Calculated properties

BaSnO3(100) [Pm-3m]/Rb2P3(111) [Fmmm] interface
functional: r2SCAN+rVV10
work of separation (WoS): 0.819 J/m2
d_min (film–substrate): 2.72 Å
interface dipole barrier: 1.88 eV

Ba2Au2Sn (space group Immm), +1.5% biaxial strain in the (100) plane
functional: DFT-PBEsol
softest optical mode frequency at q = 0 (negative if unstable): 50.55 1/cm

Mg4Ag2Ga3 (space group C2/m)
functional: DFT (r2SCAN)
density of states at the Fermi level: 0.29 per eV per atom

ScInSe2 (space group R3m), F on Se's site, site 3a at 0 0 0.4, in the growth that favours it most
functional: r2SCAN+rVV10 with HSE06 band edges
remark: further charges may be stable
formation energy E_f of the defect with charge +1 for a Fermi level at the top of the valence band: 1.02 eV
formation energy E_f of the defect with charge -1 for a Fermi level at the top of the valence band: 1.19 eV

Ni3Sn-type LaAl3 (space group P63/mmc)
functional: DFT (r2SCAN)
E_form: -0.48 eV atom⁻¹
expt.: formation enthalpy -176 kJ/mol (powder, direct calorimetry)

LiCm2RuO6 (space group P2_1/c)
functional: DFT (r2SCAN)
m*_DOS (electrons): 2.0 m₀
effective DOS N_c (T = 300 K): 7.1e+19 cm^-3
separation between the lowest conduction band and the next one of the same spin: 0.00 eV
opposite-spin CB edge relative to the overall CB minimum: 2.38 eV
effective mass of a hole (m*_h): 3.4 m₀
density of states effective mass of holes: 3.5 m₀

K3SbSe3 (space group P213), (110) surface, ending in Se over K
functional: r2SCAN+rVV10
height of occupied surface states above the valence-band maximum (VBM): 0.44 eV
tensile surface stress τ averaged over in-plane directions: -0.1 N/m

Cs2RbMn3Cl9 (space group R-3m)
functional: hybrid DFT (HSE06)
largest unsigned sphere-projected magnetic moment among manganese sites: 4.48 Bohr magnetons

BaAuTiTaO6 (space group F-43m)
functional: hybrid DFT (HSE06)
optical permittivity ε_opt: 5.83
frequency of the lowest Γ-point optical mode: -151 1/cm
highest zone-centre phonon wavenumber with the longitudinal-optical (LO) correction: 864 1/cm

TaV4Sb4 (space group I4/m)
functional: DFT (r2SCAN)
zz component of the Ta electric-field-gradient tensor in its principal axis system: -12.2 ×10²¹ V/m²
electric field gradient asymmetry η at the tantalum nucleus: 0.50
abs(C_Q) for Ta: 938 MHz
maximum tantalum nuclear quadrupole resonance (NQR) frequency: 196 MHz
zz component of the V electric-field-gradient tensor in its principal axis system: 2.62 ×10²¹ V/m²
electric field gradient asymmetry η at the vanadium nucleus: 0.83

Sr3MoO6 (space group P2_1/c)
functional: DFT (r2SCAN)
bulk modulus B: 116 GPa

RbHgAlF6 (space group P312)
functional: DFT-PBEsol
C33: 28.53 GPa
C44: 11.57 GPa
polycrystalline Poisson's ratio ν (Hill average): 0.343
polycrystalline longitudinal sound velocity: 3.231 km s⁻¹
polycrystalline transverse sound velocity: 1.579 km s⁻¹
Debye temperature derived from elastic moduli: 203.2 K

Cr4MoN3 (space group P63/mmc)
functional: DFT-PBEsol
remark: not the ground state; doubtful
volume: 9.8 Å^3/atom

ordered Hf2.5Ti0.5In2 (space group P4/mmm)
functional: DFT (r2SCAN)
CIELAB lightness L*: 75
CIE 1976 a* coordinate: -1
b*: 2
C*: 2

TlInS2 (space group R-3m)
functional: DFT (r2SCAN)
elastic tensor component C11: 91.9 GPa
elastic tensor component C12: 38.8 GPa
elastic tensor component C13: 34.8 GPa
elastic tensor component C33: 87.1 GPa
elastic tensor component C44: 25.4 GPa
elastic tensor component C14: 6.3 GPa

BaCuAgGeS3Se (space group P1)
functional: DD-r2SCANH
computed electronic band gap: 1.97 eV

alpha-Al2O3 (space group R-3c), interstitial H next to interstitial O
functional: hybrid DFT (HSE06)
ε(+2/+1) − E_v: 0.69 eV
E_c − ε(+2/+1): 7.41 eV
ε(+1/-1) − E_v: 3.53 eV
E_c − ε(+1/-1): 4.57 eV

Y16RhSi31 (space group Fmm2)
functional: DFT (r2SCAN)
volume: 19.1 Å^3/atom

BaCo2Al9 (space group P6/mmm)
functional: DFT (r2SCAN)
5p orbital population per Ba atom (occupied states): 5.9
barycentre of the filled part of the Ba 5p band referenced to the Fermi energy: -13.87 eV
3d orbital population per Co atom (occupied states): 8.1
barycentre of the filled part of the Co 3d band referenced to the Fermi energy: -2.09 eV
3p orbital population per Al atom (occupied states): 2.3
barycentre of the filled part of the Al 3p band referenced to the Fermi energy: -3.55 eV

LaIr2P (space group Cmcm)
functional: DFT (r2SCAN)
avg. Bader charge (La): 1.60 e
avg. Bader charge (Ir): -0.72 e
avg. Bader charge (P): -0.16 e

ordered KCd0.5Zn0.5F3 (space group P4/mmm)
functional: DFT (r2SCAN)
E_form: -2.75 eV atom⁻¹

Cu3Ga3SiSe8 (space group P-4)
functional: hybrid DFT (HSE06)
computed electronic band gap: 1.98 eV

Mn2Fe(PO4)3 (space group C2/c)
functional: r2SCAN+U
specific heat capacity at constant volume c_V (T = 298 K): 0.657 J g⁻¹ K⁻¹

Ra2AgF6 (space group Cmce)
functional: DFT (r2SCAN)
effective electron mass in the b direction: 3.1 m₀
c-axis electron effective mass: 3.8 m₀